[r2SCAN with spin–orbit coupling] barium bismuth niobate (BaBi2Nb2O9) in I4/mmm: intrinsic thermopower at 900 K with a scattering rate proportional to the density of states = -1030 μV/K
[DFT (r2SCAN)] half-Heusler NbIrGe in F-43m: centre of the most intense infrared absorption band = 219 cm⁻¹, intensity of the strongest infrared line = 1265 km/mol, total intensity of the IR-active modes = 1365 km/mol, highest LO frequency of the IR-active modes = 265 cm⁻¹
[r2SCAN with hybrid band edges] SiGe3/Ti0.3Si0.7O2 interface (remark: a learned potential made the glass; this method failed its lab check): electron barrier height = 1.945 eV, hole barrier height = 4.45 eV
[hybrid DFT (HSE06)] Si2C3 in I-4m2: calculated direct band gap = 2.531 eV
[DFT (r2SCAN)] Zr5C3N2 in R-3m: incompressibility = 243 GPa
[r2SCAN with spin–orbit coupling] BaAg2HfSe4 in I222: valence-band spin-splitting energy = 0.00 meV, spin-splitting parameter α of the valence band = 0.08 eV Å, spin splitting of the conduction band = 30 meV
[HSE06 with spin–orbit coupling] Sr2Ca2BiSbO in I4mm, electrons: Seebeck coefficient S at T = 300 K and doping concentration 1e+18 cm⁻³ = -326 μV/K, Seebeck coefficient S at T = 300 K and doping concentration 1e+19 cm⁻³ = -147 μV/K, Seebeck coefficient S at T = 300 K and doping concentration 1e+20 cm⁻³ = -42 μV/K
[DFT (r2SCAN)] Sr2Au5Sn2 in C2/m: hyperbolic window width = 0.00 eV, average interband dielectric loss factor ε″ over the 800–2500 nm band = 38
[r2SCAN with spin–orbit coupling] Zn5Te4Se in P3m1: valence-band spin-splitting energy = 0.00 meV, spin splitting of the conduction band = 0.00 meV, spin-splitting parameter α of the conduction band = 0.08 eV Å
[r2SCAN+rVV10] RbKPdP2 in Cmcm: heat of formation = -0.6 eV atom⁻¹
[DFT-PBEsol] InGa6P4Sb3 in Cm: minimum optical phonon frequency ω_min at the Γ point (imaginary modes negative) = 33.57 cm⁻¹
[GAM] Mo4Se5Te3 in Pm, neutral Te vacancy (site 2 of 3), 24-atom cell, from the pure elements (remark: doubtful: it includes the strain energy of another functional's geometry): defect formation enthalpy ΔHf = 1.7 eV
[DFT (r2SCAN)] Sr4Mg3Ag2 in C2/m: ρλ along the worst axis = 29.9 ×10⁻¹⁶ Ω m²
[DFT (r2SCAN)] anatase (titanium dioxide): minimum optical phonon frequency ω_min at the Γ point (imaginary modes negative) = 137.7 cm⁻¹
[DFT (r2SCAN)] potassium hexafluoroosmate(V) (KOsF6) in R-3: volume = 15 Å3/atom; vs measured: volume 15.14 Å³/atom (diffraction)
[DFT (r2SCAN)] rutile magnesium fluoride (101), F termination above Mg, from the bulk band edges: surface electron affinity = 1.3 eV
[DFT (r2SCAN)] β-V3S: heat of formation = -0.6 eV atom⁻¹
[MACE-MPA-0+D3(BJ) (machine-learned potential)] TeAsI in P2_1/m, 2D sheet, 3 layers: cleavage energy Ecl = 0.4 J/m²
[DFT (r2SCAN)] Y3Rh2Ge4 in C2/m: incompressibility = 107 GPa
[DFT-PBEsol] Cd4Hg2STe5 in P3m1, +2% biaxial strain in the (0001) plane: strain energy = 5.760 meV/atom, ⟨σ∥⟩ (tension positive) = 1.349 GPa
[anisotropic Eliashberg theory in r2SCAN] LaNi2Al5 in Immm: Tc (anisotropic Eliashberg, r2SCAN, any SOC correction included) = 0.0 K
[r2SCAN+rVV10] Sb3As2 in R-3m: incompressibility = 73 GPa
[r2SCAN+D3(BJ)] Mg5CdZn2O8 in P4/mmm: calculated direct band gap = 3.324 eV
[PBEsol on HSE06 bands with spin–orbit coupling] InGa2AlP4 in Amm2: one-third of the trace of the electron mobility tensor at 300 K = 624.1 cm² V⁻¹ s⁻¹, direction-averaged hole drift mobility at 300 K = 250.6 cm² V⁻¹ s⁻¹